Formula & Space group & experimental value & Theory & Remark & Result \\
\hline
praseodymium stannate pyrochlore & - & - & r2SCAN & 4f levels left out & band gap pressure coefficient 47.7 meV/GPa; calculated change in band gap per unit volumetric strain -8.51 eV; calculated dE_g^dir/d ln V -8.51 eV; bulk modulus of elasticity 178 GPa \\
HgLiI$_3$ & Cmc2$_1$, #36 & - & r2SCAN+rVV10 & - & band gap pressure coefficient -79.4 meV/GPa; calculated change in band gap per unit volumetric strain 1.15 eV; calculated dE_g^dir/d ln V 1.15 eV; bulk modulus of elasticity 14.5 GPa \\
K$_2$Cu$_5$(OH)$_4$Cl$_8$·2H$_2$O & Pc, #7 & - & r2SCAN & - & band gap pressure coefficient -23.5 meV/GPa; calculated change in band gap per unit volumetric strain 0.56 eV; calculated dE_g^dir/d ln V 0.56 eV; d(log moment)/d(log volume) 0.07; bulk modulus of elasticity 23.8 GPa \\
Be$_2$LiNa$_2$H$_7$ & P$\bar{4}$2$_1$m, #113 & - & r2SCAN & - & band gap pressure coefficient 9.3 meV/GPa; calculated change in band gap per unit volumetric strain -0.26 eV; calculated dE_g^dir/d ln V -1.68 eV; bulk modulus of elasticity 27.7 GPa \\
V$_2$Sr$_5$N$_6$ & C2/c, #15 & - & r2SCAN & - & band gap pressure coefficient 27.1 meV/GPa; calculated change in band gap per unit volumetric strain -2.28 eV; calculated dE_g^dir/d ln V -2.49 eV; bulk modulus of elasticity 84.2 GPa \\
Al$_2$SrAs$_2$ & R$\bar{3}$m, #166 & - & r2SCAN+rVV10 & - & band gap pressure coefficient -44.0 meV/GPa; calculated change in band gap per unit volumetric strain 2.74 eV; calculated dE_g^dir/d ln V -5.61 eV; bulk modulus of elasticity 62.3 GPa \\
Cu$_2$Ba$_2$Se$_2$S & C2/m, #12 & - & r2SCAN+rVV10 & - & band gap pressure coefficient 7.0 meV/GPa; calculated change in band gap per unit volumetric strain -0.38 eV; calculated dE_g^dir/d ln V -0.38 eV; bulk modulus of elasticity 54.8 GPa \\
C13H16N2S & P-1 & - & r2SCAN+rVV10 & - & band gap pressure coefficient -118 meV/GPa; calculated change in band gap per unit volumetric strain 1.24 eV; calculated dE_g^dir/d ln V 0.97 eV; bulk modulus of elasticity 10.5 GPa \\
FeV$_3$P$_6$O$_{24}$ & R3, #146 & - & r2SCAN+U & - & band gap pressure coefficient 13.1 meV/GPa; calculated change in band gap per unit volumetric strain -0.82 eV; calculated dE_g^dir/d ln V -0.71 eV; d(log moment)/d(log volume) 0.00; bulk modulus of elasticity 62.7 GPa \\
Ti$_3$TeS$_8$ & R$\bar{3}$m, #166 & - & r2SCAN+rVV10 & - & band gap pressure coefficient -66.7 meV/GPa; calculated change in band gap per unit volumetric strain 1.90 eV; calculated dE_g^dir/d ln V 4.93 eV; bulk modulus of elasticity 28.4 GPa \\
danburite (CaSi$_2$B$_2$O$_8$) & - & bulk modulus 113.6 GPa (danburite, single crystal, isothermal, K' fixed at 4, single-crystal X-ray diffraction) & r2SCAN & - & band gap pressure coefficient 49.1 meV/GPa; calculated change in band gap per unit volumetric strain -5.34 eV; calculated dE_g^dir/d ln V -5.34 eV; bulk modulus of elasticity 109 GPa \\
La3Ga2AlO9 & P-3m1 & - & r2SCAN & - & band gap pressure coefficient 10.5 meV/GPa; calculated change in band gap per unit volumetric strain -2.13 eV; calculated dE_g^dir/d ln V -1.29 eV; bulk modulus of elasticity 204 GPa \\
CaLaAgTe2Se & Cmcm & - & r2SCAN+rVV10 & - & band gap pressure coefficient -47.1 meV/GPa; calculated change in band gap per unit volumetric strain 2.15 eV; calculated dE_g^dir/d ln V 1.52 eV; bulk modulus of elasticity 45.7 GPa \\
MoZrMgO$_6$ & P4$_2$nm, #102 & - & r2SCAN & - & band gap pressure coefficient 16.0 meV/GPa; calculated change in band gap per unit volumetric strain -2.79 eV; calculated dE_g^dir/d ln V -2.79 eV; bulk modulus of elasticity 175 GPa \\
Sr(OH)Cl (strontium hydroxychloride) & P6$_3$mc, #186 & - & r2SCAN & - & band gap pressure coefficient 82.1 meV/GPa; calculated change in band gap per unit volumetric strain -3.25 eV; calculated dE_g^dir/d ln V -3.65 eV; bulk modulus of elasticity 39.6 GPa \\
PtGaTaO6 & P42nm & - & r2SCAN & - & band gap pressure coefficient 11.5 meV/GPa; calculated change in band gap per unit volumetric strain -2.78 eV; calculated dE_g^dir/d ln V -2.37 eV; bulk modulus of elasticity 241 GPa \\
InYGeS$_4$ & P2$_1$, #4 & - & r2SCAN+rVV10 & - & band gap pressure coefficient -130 meV/GPa; calculated change in band gap per unit volumetric strain 3.54 eV; calculated dE_g^dir/d ln V 2.70 eV; bulk modulus of elasticity 27.2 GPa \\
Bi$_2$Se$_3$ (bismuth selenide) & C2/m, #12 & Bi2Se3 (rhombohedral tetradymite, R-3m): bulk modulus 53 GPa (300 K, high-pressure powder XRD) & r2SCAN+rVV10 & - & band gap pressure coefficient -90.5 meV/GPa; calculated change in band gap per unit volumetric strain 2.07 eV; calculated dE_g^dir/d ln V 1.86 eV; bulk modulus of elasticity 22.9 GPa \\
CrAsS & Pca21 & - & r2SCAN & - & band gap pressure coefficient 36.6 meV/GPa; calculated change in band gap per unit volumetric strain -3.64 eV; d(log moment)/d(log volume) 0.48; bulk modulus of elasticity 99.5 GPa \\
Sn$_2$MgO$_5$ & Cmcm, #63 & - & r2SCAN & - & band gap pressure coefficient 40.4 meV/GPa; calculated change in band gap per unit volumetric strain -6.17 eV; calculated dE_g^dir/d ln V -6.60 eV; bulk modulus of elasticity 152 GPa \\
perovskite gadolinium scandate & - & - & r2SCAN & - & band gap pressure coefficient 13.7 meV/GPa; calculated change in band gap per unit volumetric strain -2.40 eV; calculated dE_g^dir/d ln V -2.40 eV; d(log moment)/d(log volume) 0.02; bulk modulus of elasticity 176 GPa \\
ScGeNbO$_6$ & P4$_2$nm, #102 & - & r2SCAN & - & band gap pressure coefficient 1.1 meV/GPa; calculated change in band gap per unit volumetric strain -0.24 eV; calculated dE_g^dir/d ln V -0.24 eV; bulk modulus of elasticity 214 GPa \\
spinel cobalt orthosilicate & - & bulk modulus 210 GPa (γ (spinel), 298 K, fitted together with K' = 3.1) & r2SCAN+U & - & band gap pressure coefficient -10.4 meV/GPa; calculated change in band gap per unit volumetric strain 2.21 eV; calculated dE_g^dir/d ln V 2.21 eV; d(log moment)/d(log volume) 0.00; bulk modulus of elasticity 212 GPa \\
MnRb$_2$Br$_4$ & I4/mmm, #139 & - & r2SCAN+U+rVV10 & - & band gap pressure coefficient 100 meV/GPa; calculated change in band gap per unit volumetric strain -2.10 eV; calculated dE_g^dir/d ln V -0.16 eV; d(log moment)/d(log volume) 0.09; bulk modulus of elasticity 21.0 GPa \\